First-principles data

Sr2La2O2S3 in No. 12
functional: r²SCAN
remark: doubtful
m_h* (harmonic average over directions): 1.236 m₀

Y2H2FBr3 in No. 156
functional: r2SCAN+D3(BJ)
m_h* (harmonic average over directions): 1.912 m₀

LaYH2I4 in No. 12, on the lattice of LaScH2I4
functional: rVV10
remark: doubtful: the result may have an error that comes from the set-up or the analysis
m_h* (harmonic average over directions): 2.593 m₀

Cs4BeSb2 in R-3m
functional: BEEF-vdW
m_h* (harmonic average over directions): 1.427 m₀

Ga2SSe2 in No. 44
functional: TASK
m_h* (harmonic average over directions): 1.183 m₀

In2GaSe3 in No. 12
functional: r2SCAN+rVV10
m_h* (harmonic average over directions): 0.419 m₀
alloy formation enthalpy from the C2/m parent compounds GaSe and InSe: 5.180 meV per atom

coesite (SiO2) in C2/c, -1.6% uniaxial strain along [001]
functional: r²SCAN
m_h* (harmonic average over directions): 3.301 m₀
ΔE vs. the undeformed cell: 1.387 meV per atom
axial stress under uniaxial loading (tensile positive): -2.084 GPa

ordered Hf0.5Ti0.5Se2 in No. 31
functional: GAM
remark: doubtful: the gap is so narrow that the bands may be inverted
m_h* (harmonic average over directions): 0.951 m₀

ZrPtS4 in No. 10, -1% uniaxial strain along [001]
functional: TASK
m_h* (harmonic average over directions): 0.684 m₀

2H-WSe2 in P63/mmc, +1.12% shear strain between [11-20] and [1-100]
functional: r²SCAN
m_h* (harmonic average over directions): 0.842 m₀
lab value: WSe2 (monolayer, P63/mmc): hole mass 0.45 m_e (monolayer, temperature dependence of Shubnikov-de Haas oscillation amplitude)

Au2CdSiS3Te in No. 8
functional: r²SCAN
m_h* (harmonic average over directions): 0.415 m₀

CSe2 in Pnma
functional: r2SCAN+rVV10
m_h* (harmonic average over directions): 1.597 m₀